Within rVV10, C6H8Cl6Cu2N4 in P-1 (under biaxial strain of -2.4% in the (001) plane) (remark: not the ground state) is found to have a volume of 12.6 Å³/atom. When unstrained C6H8Cl6Cu2N4 (P-1) is measured, the volume is 13.16 Å³/atom (293 K, diffraction).
Within r²SCAN+rVV10, ordered Cs0.5Rb0.5SrBi in P4mm is found to have a volume of 48.1 Å³/atom.
Within B3LYP, yttrium orthovanadate (YVO4) in I41/amd is found to have a volume of 13.6 Å³/atom. In experiments on it, the volume is 13.28 Å³/atom (diffraction).
lanthanum indate (LaInO3) in P63/mmc (under biaxial strain of -2.4% in the (0001) plane) was studied in PET-OMat-S (machine-learned potential), where its volume equals 15.7 Å³/atom. Measurements on unstrained LaInO3 (Pnma) find a volume of 13.97 Å³/atom (295 K, diffraction).
Within r²SCAN+D3, GdNi in Cmcm is found to have a volume of 19.9 Å³/atom. Experimentally, it has a volume of 20.62 Å³/atom (diffraction).
Within r²SCAN, Si2CSn in Pmm2 (at 4.5 GPa) is found to have a volume of 16.1 Å³/atom.
La3Ti2Ge4N11 in P42bc was studied in r²SCAN, where its volume equals 14.6 Å³/atom.
Within PBE0, BaEr2CuO5 in Pnma is found to have a volume of 13.3 Å³/atom. Experimentally, it has a volume of 13.53 Å³/atom (diffraction).
Within PBEsol, PbSnTeSe in P21/m is found to have a volume of 29.7 Å³/atom.
Pd2AsTe in P21/c was studied in r²SCAN, where its volume equals 19.7 Å³/atom.
thorium nitride bromide (ThNBr) in P4/nmm (under biaxial strain of -1% in the (001) plane) was studied in HSE06 (remark: doubtful: it relaxed to a cell whose proportions differ from the given one's by over 8%), where its volume equals 24.2 Å³/atom.
Within r²SCAN, Sr3Cd2SnGe in Imm2 is found to have a volume of 32.1 Å³/atom.
Within r²SCAN, CsNa2SbSe4 in I-42m is found to have a volume of 33.9 Å³/atom.
Ruddlesden-Popper Ba2ZrO4 in I4/mmm (-3% biaxial strain in the (001) plane) was studied in r²SCAN, where its volume equals 16.3 Å³/atom. In the lab, unstrained Ba2ZrO4 (I4/mmm) shows a volume of 17.16 Å³/atom (diffraction).
Ge2As2S7 in Fdd2 was studied in r²SCAN, where its volume equals 35.4 Å³/atom.
CsCaCuCl4 in P21/m was studied in r²SCAN+rVV10, where its volume equals 26.6 Å³/atom.
15R-silicon carbide (under an applied pressure of 20 GPa) was studied in PET-OMat-S (machine-learned potential), where its volume equals 9.7 Å³/atom. In experiments on SiC (P3m1) at ambient pressure, the volume is 10.34 Å³/atom (diffraction).
C12H8MoN2O4Zn in P21/m was studied in r²SCAN+rVV10, where its volume equals 10.2 Å³/atom.
Ta2PtAl3 in P3m1 was studied in r²SCAN+SOC, where its volume equals 16.4 Å³/atom.
Mg2Al2S2Se3 in P-3m1 was studied in HSE06+D3, where its volume equals 22.0 Å³/atom.
Nb3Ru in Immm was studied in r²SCAN, where its volume equals 16.8 Å³/atom.
MgB2S4 in P21/c was studied in r²SCAN, where its volume equals 17.8 Å³/atom.
Fe5CoPd4 in Cmmm was studied in EAM (force field), where its volume equals 13.0 Å³/atom.
A substitutionally disordered alloy of CdSn(As1−xPx)2 (x = 0.625) in I-42d was studied in r²SCAN+rVV10, where its volume equals 26.2 Å³/atom.